First-principles data

crystal	space group	case	method	remark	result	lab value
HgCuF4	I4/mcm	-	r²SCAN+U	-	Cu–F nearest-neighbor distance 1.90 Å; Hg–F nearest-neighbor distance 2.39 Å	-
C12H12N4O8P2Zn2	P21/c	-	r²SCAN+rVV10	-	hull distance 175 meV atom⁻¹; cohesive energy Ec 5.01 eV per atom; crystal density 2.29 g/cm^3	-
Nb2C	P-3m1	hole transport	r²SCAN with spin–orbit coupling	The undoped crystal's own electrons and holes change the coefficient by 10 μV/K or more up to 10²¹ per cm³ at 300 K, up to 10²¹ at 600 K and up to 10²¹ at 900 K, and the second set's often at heavier doping and lower temperature too. Those values, of which some even have their sign reversed, hang on the overlap, and on giving electrons and holes the same relaxation time. r2SCAN can close a real gap. HSE06 gives these bands no gap	thermoelectric power (TEP) at 300 K with doping of 1e+18 per cubic centimetre -24 μV K⁻¹; thermoelectric power (TEP) at 300 K with doping of 1e+19 per cubic centimetre -24 μV K⁻¹; thermoelectric power (TEP) at 300 K with doping of 1e+20 per cubic centimetre -24 μV K⁻¹; thermoelectric power (TEP) at 300 K with doping of 1e+21 per cubic centimetre -18 μV K⁻¹	-
Cu2O(110)/Sc2S3(001) interface	-	-	r²SCAN+rVV10	-	work of separation 1.51 J/m2; d_min (film–substrate) 2.05 Å; interfacial dipole energy -0.0994 eV	-
SnCu3	P6_3/mmc	-	PBEsol	-	cell volume per atom 14 A^3/atom	SnCu3 (Cmcm): volume = 14.29 Å³/atom (293 K, diffraction)
YBCO (Ba2YCu3O7)	-	-	HSEsol	-	Debye temperature (ΘD) 459 K	Debye temperature = 380 K (p-type)
Mg6Y5La	Cmmm	-	r2SCAN	-	principal component of the electric field gradient at the lanthanum site -0.26 ×10²¹ V/m²; La quadrupolar asymmetry parameter ηQ 0.38; modulus of the lanthanum nuclear quadrupole coupling e²Qq/h 1.31 MHz; highest zero-field quadrupole resonance frequency of the La nuclei 0.277 MHz	-
Ba2S3	I4_1md	-	r²SCAN+rVV10	-	bulk modulus B 40 GPa	-